{"compound": "Sr2MnO2Cl2", "space_group": "I4/mmm", "system": "+0.8% strain applied along the [001] axis", "method": "PET-OMat-S (machine-learned potential)", "lowest optical phonon at the zone centre (negative if imaginary) [cm⁻¹]": 80.08}
{"compound": "SrCdOSe", "space_group": "P6_3mc", "method": "r2SCAN meta-GGA", "lowest optical phonon at the zone centre (negative if imaginary) [cm⁻¹]": 45.75, "mean electronic relative permittivity": 4.863, "long-wavelength refractive index (mean over directions)": 2.205}
{"compound": "CuAu2AsS4", "space_group": "I-42m", "method": "MACE-MPA-0 (machine-learned potential)", "lowest optical phonon at the zone centre (negative if imaginary) [cm⁻¹]": -25.51}
{"compound": "Cd3Hg3Se2Te4", "space_group": "Cm", "system": "+1.2% strain applied along the [010] axis", "method": "Stillinger-Weber (force field)", "lowest optical phonon at the zone centre (negative if imaginary) [cm⁻¹]": 40.78}
{"compound": "LaPt2Al2", "space_group": "P4/mmm", "method": "MACE-MPA-0 (machine-learned potential)", "lowest optical phonon at the zone centre (negative if imaginary) [cm⁻¹]": 81.23}
{"compound": "Sc3AsS2Se4", "space_group": "Cm", "system": "+2.25% strain applied along the [010] axis", "method": "MACE-MPA-0+D3(BJ) (machine-learned potential)", "lowest optical phonon at the zone centre (negative if imaginary) [cm⁻¹]": 66.82}
{"compound": "Ca2Cd3Se4Te", "space_group": "Cm", "system": "+0.75% strain applied along the [100] axis", "method": "HSE06 hybrid DFT", "lowest optical phonon at the zone centre (negative if imaginary) [cm⁻¹]": 15.53}
{"compound": "BSi2P", "space_group": "I-42d", "system": "at a pressure of 6 GPa", "method": "HSE06 hybrid DFT", "lowest optical phonon at the zone centre (negative if imaginary) [cm⁻¹]": 208.9}
{"compound": "InGa3Sb3As", "space_group": "Pmm2", "system": "+0.75% strain applied along the [100] axis", "method": "DFT (PBEsol)", "lowest optical phonon at the zone centre (negative if imaginary) [cm⁻¹]": 38.20}
{"compound": "Y2AlSi", "space_group": "Amm2", "method": "DFT (PBEsol)", "lowest optical phonon at the zone centre (negative if imaginary) [cm⁻¹]": 133.3}
{"compound": "2H-MoTe2", "space_group": "P63/mmc", "method": "rev-vdW-DF2", "lowest optical phonon at the zone centre (negative if imaginary) [cm⁻¹]": 24.59, "mean lattice thermal conductivity at 300 K [W/(m K)]": 15.89, "lattice thermal conductivity across the c axis at 300 K [W/(m K)]": 22.50, "lattice thermal conductivity along the c axis at 300 K [W/(m K)]": 2.683, "mean lattice thermal conductivity at 300 K with a single isotope of each element [W/(m K)]": 16.93, "experiment": "thermal conductivity = 2.5 W/(m K) (single crystal, along c, 300 K, TDTR), thermal conductivity = 19 W/(m K) (single crystal, in the basal plane, 300 K, beam-offset TDTR)"}
{"compound": "Cs2Te5", "space_group": "C2/m", "method": "DFT-LDA", "lowest optical phonon at the zone centre (negative if imaginary) [cm⁻¹]": 44.70}
{"compound": "Al2STe2", "space_group": "Imm2", "method": "r2SCAN meta-GGA", "lowest optical phonon at the zone centre (negative if imaginary) [cm⁻¹]": 77.32, "mean lattice thermal conductivity at 300 K [W/(m K)]": 9.137, "mean lattice thermal conductivity at 300 K with a single isotope of each element [W/(m K)]": 9.501}
{"compound": "Mg3Cu2Zn", "space_group": "Cmmm", "method": "PET-OMat-S (machine-learned potential)", "lowest optical phonon at the zone centre (negative if imaginary) [cm⁻¹]": 20.96}
{"compound": "AuAsO4", "space_group": "I-4", "method": "r2SCAN meta-GGA", "lowest optical phonon at the zone centre (negative if imaginary) [cm⁻¹]": 168.5, "mean lattice thermal conductivity at 300 K [W/(m K)]": 20.05, "lattice thermal conductivity across the c axis at 300 K [W/(m K)]": 26.41, "lattice thermal conductivity along the c axis at 300 K [W/(m K)]": 7.348, "mean lattice thermal conductivity at 300 K with a single isotope of each element [W/(m K)]": 20.06}
{"compound": "Ba3Mg2Cu2As4", "space_group": "P-3m1", "method": "DFT (PBEsol)", "lowest optical phonon at the zone centre (negative if imaginary) [cm⁻¹]": 47.75}